First-principles data

La3GaOS5 (Pnma, #62) by r2SCAN → elastic constant (C44) 46.5 GPa, elastic constant (C55) 35.7 GPa, elastic constant (C66) 43.4 GPa
Ca2Ag3Sn4 (Fmmm, #69) by r2SCAN → resistivity times mean free path along worst axis 21.2 ×10⁻¹⁶ Ω m²
MoOCl3 (P21/c) by r²SCAN+U+rVV10 → field gradient Vzz (Mo) 9.66 ×10²¹ V/m², field gradient's asymmetry (Mo) 0.46, quadrupole coupling size (Mo) 5.14 MHz, highest NQR line (Mo) 1.48 MHz, field gradient Vzz (O) -3.64 ×10²¹ V/m², field gradient's asymmetry (O) 0.49
YAsSe (I4/mmm, #139) by r2SCAN → states at the Fermi level per eV per atom of its element (Y 4d) 0.036, states at the Fermi level per eV per atom of its element (As 4s) 0.025, states at the Fermi level per eV per atom of its element (As 4p) 0.20, states at the Fermi level per eV per atom of its element (Se 4p) 0.096
MgAg2In (Fm-3m, #225), dilute Cu solute by r2SCAN (remark: it replaces Ag; with a chemical potential of -0.16 eV for the replaced atom) → heat of solution from its element 0.09 eV
FePO4 (P21/c, #14) by r²SCAN+U → energy of formation -2.2 eV per atom [experimental value: FePO4 (heterosite, Pnma): formation enthalpy = -299.6 kcal/mol]
Ca2FeSbO6 (I4/m, #87) by r²SCAN+U → energy above hull 38 meV/atom, density 5.00 g/cm³, formation energy with spin-orbit coupling -2.430 eV/atom
Ba3Sn2O7 (Cmmm, #65), +2% biaxial (001) strain at constant perpendicular cell length by r²SCAN+D3(BJ) → mean electronic relative permittivity 4.038, long-wavelength refractive index (mean over directions) 2.010
matlockite-type BaFBr (P4/nmm) by PBEsol+D3 → calculated smallest direct gap 5.033 eV [experimental value: band gap = 8.3 eV (excitation spectrum threshold)]
CsPbAs (P63mc, #186) by perturbation theory (r²SCAN) → electronic permittivity, as AMSET was given it 10.1
MgCd4ZnS6 (Pm, #6), S_Cd[0] (site 3 of 4), 24 atoms/cell by r2SCAN → mean outward shift of the defect site's first shell of neighbours 0.096 Å, largest shift of a host atom 0.914 Å
amorphous Si50Sr27Al23 oxide by r²SCAN+rVV10 (remark: a learned potential made the glass) → harmonic heat capacity (100 K) 0.250 J/(g K), harmonic heat capacity (150 K) 0.370 J/(g K), harmonic heat capacity (200 K) 0.467 J/(g K), harmonic heat capacity (250 K) 0.547 J/(g K), harmonic heat capacity (300 K) 0.612 J/(g K), harmonic heat capacity (400 K) 0.707 J/(g K)
MnCoP6 (C2/m, #12), V_P[0] (site 2 of 4), 32 atoms/cell by PBEsol+DMFT → largest lasting moment of a d shell in the paramagnet 2.636 μB, largest instantaneous moment of a d shell 2.959 μB
Ba3SrMg2Si4O14 (Cm) by r2SCAN (remark: signs depend on the cell's orientation) → Pockels coefficient (r11) 0.43 pm/V, Pockels coefficient (r42) 0.37 pm/V, Pockels coefficient (r21) -0.32 pm/V, Pockels coefficient (r51) -0.28 pm/V, Pockels coefficient (r23) 0.26 pm/V, Pockels coefficient (r62) -0.17 pm/V
LiBaNpTe3 (Cmcm, #63) by r²SCAN+rVV10 → mean electron mass 0.47 electron masses
Yb3Ge5/AlGaAs2(001) interface by r²SCAN with HSE06 band edges (remark: this method failed a lab check: a barrier's change between two contacts on one III–V crystal; this method failed a lab check: a barrier's change between two nitrides or other such compounds on Si or Ge) → electron barrier 0.59 eV, hole barrier 1.15 eV
SnHBr3 (P21/c, #14) by r²SCAN+rVV10 → energy of formation -0.6 eV per atom
Y on GaN(000-1) by r²SCAN with HSE06 band edges (remark: this method failed its lab check) → electron barrier 0.31 eV, hole barrier 2.84 eV
Y2Fe9Al8 (R-3m) by r2SCAN → states at the Fermi level 0.38 per eV per atom
Mo3VS6Se2 (P-6m2), Sb substituting for Mo (site 2 of 2), 1 in 9 by rVV10 (remark: doubtful: the moment doesn't fit the electron count, so bands are partly filled on this k-mesh) → density of states within about 0.4 eV of the Fermi level 0.212 states/eV per atom, spin polarisation near the Fermi level -9.08 %, net spin moment of the cell 2.886 μB, largest spin moment on one atom 0.922 μB
TiNiSi4 (P4/mmm, #123) by PBEsol → resistivity times mean free path, ρλ (in the basal plane) 17.76 10⁻¹⁶ Ω m², resistivity times mean free path, ρλ (along c) 13.22 10⁻¹⁶ Ω m², Poisson's ratio (Hill average) 0.229, longitudinal speed of sound in a polycrystal 8.176 km/s, transverse speed of sound in a polycrystal 4.847 km/s, elastic Debye temperature 656.4 K
Mg2Ir5B2As (P4/mbm) by r²SCAN with spin–orbit coupling (remark: The undoped crystal's own electrons and holes change the coefficient by 10 μV/K or more up to 10²¹ per cm³ at 300 K, up to 10²¹ at 600 K and up to 10²¹ at 900 K, and the second set's often at heavier doping and lower temperature too. Those values, of which some even have their sign reversed, hang on the overlap, and on giving electrons and holes the same relaxation time. r2SCAN can close a real gap) → undoped conductivity over relaxation time (300 K) 250 ×10¹⁸ per Ω m s, undoped conductivity over relaxation time (600 K) 250 ×10¹⁸ per Ω m s, undoped conductivity over relaxation time (900 K) 240 ×10¹⁸ per Ω m s
InBiO2, (10-10) film, ≈9-Å-thick layer, indices in the ordered crystal's lattice basis by HISS+SOC → density of states within about 0.2 eV of the Fermi level 0.146 states/eV per atom
CaCuAu (P-6m2, #187) by r2SCAN → volume 21 Å³ per atom